First-principles data

| Crystal | Space group | Case | Theory | Remark | Result | experiment |
|---|---|---|---|---|---|---|
| Ra3MnTa2O9 | P-3m1 | - | r²SCAN+U shifted to the HSE06 gap | - | refractive index at 589 nm (E ⊥ c) 2.13; real part of the refractive index for E ∥ c at 589 nm 2.11 | - |
| Ca3 Pt4 Si4 | Immm, No. 71 | - | DFT (r2SCAN) | - | enthalpy of formation -1.03 eV/atom | - |
| strontium tin oxide(011) | Imma, No. 74 | top layer Sr, then 2 O, from the bulk band edges | hybrid DFT (HSE06) | - | surface ionization potential (IP) 5.87 eV | SrSnO3 (Pnma): surface ionisation energy = 8.024 eV (film, 11 nm, in situ UPS) |
| B1 Co1 Mg1 O4 | Pnma, No. 62 | antisite cobalt on the magnesium sublattice (Co_Mg), at the chemical potential limit most favorable to the defect | r²SCAN with HSE06 band edges | - | defect formation energy ΔH_D,q (q = +1, E_F = E_V) -1.73 eV; defect formation energy ΔH_D,q (q = -1, E_F = E_V) 5.00 eV | - |
| Pb1 Se6 Sn5 | C2/m, No. 12 | - | DFT (r2SCAN) | - | lattice parameter a 7.403 Å; lattice parameter b 12.81 Å; unit cell dimension c 7.399 Å; crystallographic density D_x 6.397 g/cm³; average nearest-neighbour interatomic distance 2.991 Å; β (conventional cell) 109.5 deg | - |
| Co1 Eu1 O6 Te1 | P3̄1c, No. 163 | - | r²SCAN+U | - | ΔE_hull 0.0 meV atom⁻¹; crystallographic density D_x 6.53 g/cm³; E_form (SOC) -1.874 eV/atom | - |
| Mg3S4 | P-3m1 | - | DFT (r2SCAN) | - | crystallographic density D_x 2.55 g/cm³; signed distance to the hull of all other phases (positive above) 74 meV atom⁻¹; cohesive energy E_c 3.78 eV/atom | - |
| low-temperature tetragonal La₂NiO₄ | - | - | a search for hops corrected in HSE06 (with a learned potential, which alone relaxed some or all structures) | here with no correction for the supercell's size | O vacancy migration barrier for 3D diffusion (HSE06) 0.75 eV | - |
| C15H14BrN3O4 | P21 | - | hybrid DFT (HSE06) | - | calculated minimum direct energy gap 3.36 eV; calculated E_g (with SOC) 3.23 eV; calculated smallest direct gap including spin–orbit coupling (SOC) 3.24 eV | - |
| CuPt-ordered GaAlAs₂ | - | - | AMSET without the carriers' screening of phonons (r²SCAN's bands fitted to HSE06's, with spin-orbit coupling) | - | fraction of hole scattering due to polar phonons in the pure crystal at 600 K 88 %; thermoelectric power factor (PF) anisotropy ratio, best/worst axis, with hole doping optimized for the best axis (AMSET, T = 600 K) 1.1; (S²σ)_max for hole doping along the highest-PF axis (AMSET, T = 600 K) 32.1 μW/(cm K²); p-type conductivity at p = 10¹⁹ cm⁻³ and 600 K (AMSET) 93 S/cm; hole drift mobility μ computed using AMSET at a carrier density of 10¹⁹ cm⁻³ and 600 K 58 cm²/Vs | - |
| Mg1 S1 Se1 Zn1 | R3m, No. 160 | - | DFT (r2SCAN) | - | pressure coefficient of the band gap dE_g/dP 69.0 meV/GPa; calculated change in band gap per unit volumetric strain -4.27 eV; calculated rate of change of the minimum vertical gap with the natural logarithm of volume -4.27 eV; bulk modulus 61.9 GPa | - |
| Ca9 Li2 Ni4 O32 Pb1 Si8 | P1, No. 1 | - | hybrid DFT (HSE06) | - | calculated band gap 2.65 eV | - |
| Ag1 Pd3 Sn4 Y2 | P4̄m2, No. 115 | - | DFT (r2SCAN) | - | bare intraband plasma frequency ħω_p 5.03 eV; minimum principal-axis bare plasma energy ħω_p,min 4.71 eV; energy of the lowest plasmon mode 13.09 eV; LSPR quality factor −ε′/ε″ (λ = 633 nm) 0.38; solar absorptivity of the opaque material 41 %; visible light transmittance of a 10 nm film 35 % | - |
| Sn1 Te3 | P4/mmm, No. 123 | - | DFT (r2SCAN) | - | lowest optical phonon frequency at Γ (imaginary shown as negative) 11.41 1/cm | - |
| P1 S2 Se2 Y1 | P1̄, No. 2 | - | r²SCAN+rVV10 | - | avg. on-site spring constant k of Y 126 N/m; avg. on-site spring constant k of P 338 N/m; avg. on-site spring constant k of Se 128 N/m; avg. on-site spring constant k of S 151 N/m | - |
| Nb1 Ti2 Zr1 | Pmma, No. 51 | - | DFT (r2SCAN) | - | average Bader charge of Zr 0.38 e; average Bader charge of Ti 0.42 e; average Bader charge of Nb -1.21 e | - |
| La1 Na1 O6 Ta2 | Fm3̄m, No. 225 | - | MACE-MPA-0 (machine-learned potential) | - | enthalpy of formation -2.88 eV/atom | - |
| As2SSe2 | R-3m | +2.4% uniaxial strain along [11-20], other dimensions held | rev-vdW-DF2 | doubtful: the gap is so narrow that the bands may be inverted | m_h* (harmonic average over directions) 0.224 m_e | - |
| zirconium sulfocarbide | R3m, No. 160 | - | PET-OMat-S (machine-learned potential) | - | atomic volume 15.5 Å³/atom | Zr2CS (P63/mmc): volume = 15.12 Å³/atom (diffraction) |
| Rb3CePr2Se6 | C2/m | - | r²SCAN+rVV10 | - | n(Se 4p) per atom summed over filled states 4.9; normalized first moment of the occupied Se 4p projected density of states about the VBM -2.62 eV | - |
| As4 Ga4 S1 Zn1 | R3m, No. 160 | - | PET-OMAD-S (machine-learned potential) | - | bulk modulus 65 GPa | - |
| δ-ZnCl₂(100)/PbFCl-type calcium hydride bromide (001) interface, fit 2 | - | - | r²SCAN+rVV10 | - | work of separation 0.208 J m⁻²; minimum interfacial distance 3.45 Å; interfacial dipole -0.00724 eV | - |
| Ru2 Ti1 V1 | P4/mmm, No. 123 | - | DFT (r2SCAN) | - | principal component of the electric field gradient at the titanium site 0.01 ×10²¹ V/m²; principal component of the electric field gradient at the vanadium site 0.88 ×10²¹ V/m²; V quadrupolar asymmetry parameter η_Q 0.00; size of the V NMR quadrupolar coupling C_Q 1.11 MHz; frequency of the uppermost V NQR line 0.238 MHz; principal component of the electric field gradient at the ruthenium site 2.01 ×10²¹ V/m² | - |
| SrSnS2 | Cm | - | r²SCAN + spin-orbit coupling | The undoped crystal's own electrons and holes change the coefficient by 10 μV/K or more up to 10¹⁸ per cm³ at 900 K, and the second set's often at heavier doping and lower temperature too. Those values hang on the gap, and on giving electrons and holes the same relaxation time. r2SCAN usually makes a gap too narrow. HSE06 gives these bands a gap of 0.82 eV | largest principal value of the undoped σ/τ tensor at 300 K 1.1e-05 ×10¹⁸ per Ω m s; largest principal value of the undoped σ/τ tensor at 600 K 0.015 ×10¹⁸ per Ω m s; largest principal value of the undoped σ/τ tensor at 900 K 0.22 ×10¹⁸ per Ω m s; electrical conductivity divided by relaxation time (undoped, second-best conducting axis, 300 K) 6.5e-06 ×10¹⁸ per Ω m s; electrical conductivity divided by relaxation time (undoped, second-best conducting axis, 600 K) 0.0081 ×10¹⁸ per Ω m s; electrical conductivity divided by relaxation time (undoped, second-best conducting axis, 900 K) 0.11 ×10¹⁸ per Ω m s | - |